Calculated properties

DFT (r2SCAN) gives trigonal Al2InF9 in #150 (temp. 600 K) a lattice thermal conductivity of 2.3 W/(m K), a κ_lat without phonon-isotope scattering of 2.3 W/(m K), a lattice thermal conductivity at a grain size of 100 nm of 2.1 W/(m K), a thermal diffusivity α (lattice only) of 0.72 mm²/s, a ρc_v of 3.16 MJ/(m³ K) and a heat-capacity-weighted anharmonic phonon linewidth as a percentage of frequency of 5.6. DFT-PBEsol predicts that a neutral K-on-La antisite in KLaTi2O6 in Imm2 (40-atom cell) (remark: doubtful) has a M_tot per cell of 0.198 μB and a highest spin moment of any atom of 0.014 μB. DFT (r2SCAN) gives tetragonal W2Nb in #139 a resistivity–mean free path product along the worst axis of 11.6 ×10⁻¹⁶ Ω m². r²SCAN+U predicts that LiFeGe2O6 in C2/c (at 600 K) has a lattice thermal conductivity of 3.0 W/(m K), a κ_lat without phonon-isotope scattering of 3.0 W/(m K), a lattice thermal conductivity at a grain size of 100 nm of 2.5 W/(m K), a thermal diffusivity α (lattice only) of 0.86 mm²/s, a ρc_v of 3.46 MJ/(m³ K) and a heat-capacity-weighted anharmonic phonon linewidth as a percentage of frequency of 6.7. PET-MAD, anharmonic (SCPH), on a structure that the potential relaxed and DFT didn't predicts that chalcopyrite AlAgS2 (temperature: 300) has a σ^A (300 K, SCPH, MLIP, no zero-point motion) of 0.25. DFT (r2SCAN) predicts that monoclinic NbZrYN3 in #11 has a NN Nb–N separation of 2.17 Å, a NN Zr–N separation of 2.23 Å and a NN Y–N separation of 2.36 Å. hybrid DFT (HSE06) gives a native H interstitial (H_i) in hexagonal MgNH in #175 a (+/-) thermodynamic transition level above the valence band edge of 2.92 eV and a (+/-) thermodynamic transition level below the conduction band edge of 0.59 eV. G0W0+BSE gives vacancy-ordered double perovskite SnRb2Cl6 (ε_[001] = +2%, uniaxial) a binding energy E_bind of the lowest momentum-direct exciton of 1.374 eV and a n at 589 nm including e–h interaction of 1.694. Experiment gives unstrained SnRb2Cl6 (Fm-3m) a refractive index of 1.665 (powder, at 589 nm, grain immersion in white light). SOGGA predicts that orthorhombic InHg2CsSe4(100) in #23 (13.7 Å thin film) has a surface ionization energy of 5.26 eV. DFT (r2SCAN) predicts that the Hg 4f photoelectron line of cinnabar-type HgSe (reference: mercury, in space group 166) has a binding energy below the valence band edge of 99.71 eV, a BE shift of -0.19 eV, an initial-state core-level shift of -0.76 eV and a screening contribution to ΔEB of 0.56 eV. r²SCAN+U gives triclinic Os3MnLa5O16 in #2 a number of electrons in occupied 5d states per La atom of 1.1, a La 5d-band center vs. VBM (occupied states) of -4.07 eV, a number of electrons in occupied 4f states per La atom of 0.2, a La 4f-band center vs. VBM (occupied states) of -3.04 eV, a number of electrons in occupied 3d states per Mn atom of 5.1 and a Mn 3d-band center vs. VBM (occupied states) of -2.63 eV. DFT (r2SCAN) gives tetragonal Mn5P4 in #87 a logarithmic volume derivative of the magnetic moment of 1.08 and a bulk modulus (K) of 43.3 GPa. r²SCAN+SOC predicts that orthorhombic PtF4 in #64 has a spin splitting ΔEVB of 0.00 meV, a valence-band spin-splitting constant of 0.00 eV Å, a conduction band spin-splitting energy of 0.00 meV and a spin-splitting parameter α of the conduction band of 0.00 eV Å. DFT (r2SCAN) predicts that rhombohedral Ni7Ca3B2 in #166 has a C_abs/V of a small sphere in water (400–700 nm) of 23 μm²/μm³ and a C_abs/V of a small sphere in water (700–1350 nm) of 4.8 μm²/μm³. PBEsol+DMFT gives a substitutional Rh impurity at the Zn site (Rh_Zn) in 2H-ZnS (site fraction 1/18) a long-time d-shell moment in the paramagnet (maximum over sites) of 2.285 μB and a largest instantaneous d-shell magnetic moment of 2.404 μB. r²SCAN+rVV10 gives rhombohedral Be4CuN3 in #166 an atomic volume of 7.7 Å^3/atom. r²SCAN+rVV10 gives orthorhombic Tl3In2O10H5 in #62 a density of 7.54 g/cm^3, an energy above the convex hull of competing phases of 15 meV atom⁻¹ and a cohesion energy of 3.83 eV/atom. r²SCAN+rVV10 shifted to the HSE06 gap gives rhombohedral ordered Hg0.75Zn0.25Cl2 in #166 a long-wavelength refractive index of 1.99, an optical dielectric constant of 3.97, a refractive index at 589 nm of 2.05, an optical birefringence (λ → ∞) of 0.066, an optical birefringence at 589 nm of 0.071 and an Abbe number (νd) of 24. PBEsol+SOC predicts that tetragonal InLuY2O in #123 (at 15 GPa) has a computed bandgap of 0.00 eV. DFT (r2SCAN) gives a self-trapped hole (STH) in titanite-type CaGe2O5 in #15 a self-trapping energy of 0.87 eV, an energy level above the valence band maximum of 2.12 eV, a distortion energy E_dist of 1.25 eV and a hopping activation energy Ea of 0.34 eV. DFT (r2SCAN) gives Y3Sn2Si2 in C2/m a formation energy from the elements of -0.72 eV/atom. DFT (r2SCAN) predicts that monoclinic Mn2NiAg2S6 in #12 has a ΔE_hull of 39 meV atom⁻¹, a cohesion energy of 3.68 eV/atom and a density of 4.39 g/cm^3. DFT (r2SCAN) gives monoclinic Ni2Zr3Ge4 in #12 an unscreened Drude ħω_p of 2.82 eV, a minimum unscreened plasma energy over polarizations of 2.57 eV, a lowest plasmon frequency of 17.84 eV, a solar absorptance of an opaque sample of 46 %, a luminous transmittance of a 10 nm thick film of 23 % and a width of the hyperbolic frequency range of 0.00 eV. DFT (r2SCAN) predicts that Hf2Zn2In in P4/mbm has a PDOS(EF) of hafnium 5d orbitals per eV per atom of Hf of 0.59, a PDOS(EF) of zinc 3d orbitals per eV per atom of Zn of 0.013, a PDOS(EF) of indium 5s orbitals per eV per atom of In of 0.011 and a PDOS(EF) of indium 5p orbitals per eV per atom of In of 0.078. HSE06+SOC gives electrons in beta-BaZn2As2 in I4/mmm an absolute Seebeck coefficient S(T = 600 K) at doping level N = 1e+18 cm⁻³ of -176 μV K⁻¹, an absolute Seebeck coefficient S(T = 600 K) at doping level N = 1e+19 cm⁻³ of -242 μV K⁻¹ and an absolute Seebeck coefficient S(T = 600 K) at doping level N = 1e+20 cm⁻³ of -92 μV K⁻¹. r²SCAN+rVV10 predicts that tetragonal ZnCl2 in #122 has a ratio of bulk to shear moduli (K/G) of 1.77, a longitudinal speed of sound of 3.05 km s⁻¹, a transverse sound velocity of 1.73 km s⁻¹, a Debye velocity of 1.93 km s⁻¹, a TD of 199 K and a glass limit of κ_lat of 0.44 W/(m K). DFT (r2SCAN) predicts that orthorhombic Ag9Mg3Y2 in #21 has a resistivity–mean free path product along the worst axis of 17.2 ×10⁻¹⁶ Ω m². hybrid DFT (HSE06) gives W2Ti in Cmmm a computed bandgap of 0.00 eV. DFT (r2SCAN) predicts that KZn2(HPO4)(PO4) in P-1 has a mean Bader basin volume V_Bader of K of 20.4 Å³, a mean Bader basin volume V_Bader of Zn of 11.0 Å³, a mean Bader basin volume V_Bader of H of 1.4 Å³, a mean Bader basin volume V_Bader of P of 2.8 Å³ and a mean Bader basin volume V_Bader of O of 17.2 Å³. r²SCAN+rVV10 predicts that hexagonal AlCa3Na3Sb4 in #186 has a highest lattice vibrational frequency of 325 cm-1, a frequency of the uppermost LO branch as q → 0 of 325 cm-1, an arithmetic mean of the phonon frequencies of 139 cm-1, a Debye temp. (from avg. phonon frequency) of 266 K, a widest gap in the phonon density of states of 37 cm-1 and a vibrational zero-point energy of 25.8 meV atom⁻¹. DFT (r2SCAN) predicts that Sr4Pd3Au in Pmm2 has a resistivity–mean free path product along the worst axis of 31.9 ×10⁻¹⁶ Ω m². DFT (r2SCAN) gives monoclinic ZnAgCu in #12 a dip position in the reflection spectrum of 440 nm and a R_min at the reflectivity dip of 49 %.